First-principles data

pyrochlore Sn2Eu2O7, T/K = 300 by r²SCAN => phonon frequency below which 50% of the heat is carried 51 cm⁻¹, phonon frequency below which 90% of the heat is carried 146 cm⁻¹
PbSi3Ge4 (space group R3m), -1.5% isotropic strain within the (0001) plane by r²SCAN => theoretical electronic band gap 0.00 eV
LiSr2BeB3O8 (space group P21/c) by r²SCAN => formation enthalpy -2.91 eV/atom
FrBiMgTe3 (space group P21/m) by r2SCAN+rVV10 => energy above the convex hull 11 meV/atom, volumetric mass density 5.70 g/cm3, formation energy per atom including spin-orbit coupling -0.784 eV/atom
GaPtTi4 (space group I422), under biaxial strain of +2.4% in the (110) plane, other dimensions fixed by r²SCAN => mean nearest-neighbor separation 2.691 Å, shortest Ti nearest-neighbour distance 2.717 Å, distance from titanium to the furthest atom in its first coordination sphere 2.778 Å
CsCl-type TlCl, using the r2SCAN-rVV10 relaxed structure by TASK => theoretical electronic band gap 3.73 eV [measured: band gap = 3.2 eV (single crystal, luminescence excitation spectra)]
CoYSi (space group P4/nmm) by r²SCAN => largest magnetic moment from the spin density integrated over an atomic sphere 0.93 μ_B
Al4LiBO8 (space group F-43m) by r²SCAN => volumetric mass density 3.67 g/cm3, cohesive energy 6.04 eV/atom
CuPt-ordered GaInAs2 (space group R3m) by HSE06 => optical dielectric constant 11.7, refr. index 3.42, optical anisotropy Δn 0.026, electronic zero-frequency reflectivity R(0) 0.299, electronic polarizability volume 18.9 Å³ per formula unit
Zn14AgSc (space group Amm2) by r²SCAN => electronic DOS at the Fermi energy 0.30 per eV per atom
double perovskite WMnBa2O6 by r²SCAN (remark: not the ground state) => magnetization M 0.50 μ_B/atom
ZnHgGeS4 (space group I-4) by HSE06 => theoretical minimum direct band gap 2.43 eV, theoretical fundamental gap including spin–orbit effects 2.39 eV, theoretical minimum vertical band gap in the presence of SOC 2.41 eV
YGe2 (space group Cmmm) by r²SCAN => incompressibility 78 GPa
Bi2PTe3Br3 (space group P31m) by rev-vdW-DF2 => mean atomic volume 32.8 Å³ per atom
CoNi6Ga (space group P4/mmm) by r²SCAN => incompressibility 210 GPa
junction between Si1−xGex (x = 0.21875) and Ge grown on Si0.78125Ge0.21875(001) by HSE06+SOC => conduction band lineup (second layer measured from the first layer) 0.353 eV, valence band lineup (first layer measured from the second layer) -0.820 eV, theoretical band gap E_g of the first layer 1.04 eV, theoretical band gap E_g of the second layer 0.570 eV
TaSi (space group Immm) by r²SCAN => avg. Bader charge (Ta) 0.91 e, avg. Bader charge (Si) -0.91 e
Rb3InBr6 (space group P21/c) by r2SCAN+rVV10 => energy above the convex hull 31 meV/atom, cohesive energy 3.02 eV/atom, volumetric mass density 3.86 g/cm3
Ba2Zn2P2O11Te (space group P21/c) by r²SCAN => theoretical electronic band gap 4.66 eV
GaBN2 (space group P3m1) by SevenNet-0 (machine-learned potential) => mean atomic volume 8.7 Å³ per atom
Sn2Na3ClF6 (space group R-3c), p-type carriers by HSE06+SOC => Seebeck coefficient at 600 K and a carrier concentration of 1e+18 cm⁻³ 742 μV/K, Seebeck coefficient at 600 K and a carrier concentration of 1e+19 cm⁻³ 544 μV/K, Seebeck coefficient at 600 K and a carrier concentration of 1e+20 cm⁻³ 345 μV/K, Seebeck coefficient at 600 K and a carrier concentration of 1e+21 cm⁻³ 148 μV/K
TlNaFr2F6 (space group Fm-3m), O(F) defect, 4.17% O substitution by r2SCAN0 (remark: doubtful) => theoretical max. energy gap near E_F 5.178 eV
Ir6CrTi (space group P4/mmm), V(Cr)[0] defect, cell size N_atoms = 32 by PBEsol+DMFT => max. long-lived d moment (PM state) 0.434 μ_B, instantaneous d-shell moment (maximum over sites) 2.121 μ_B
NbZrCa2N4 (space group P2/m) by r²SCAN => second-order elastic constant C46 9.9 GPa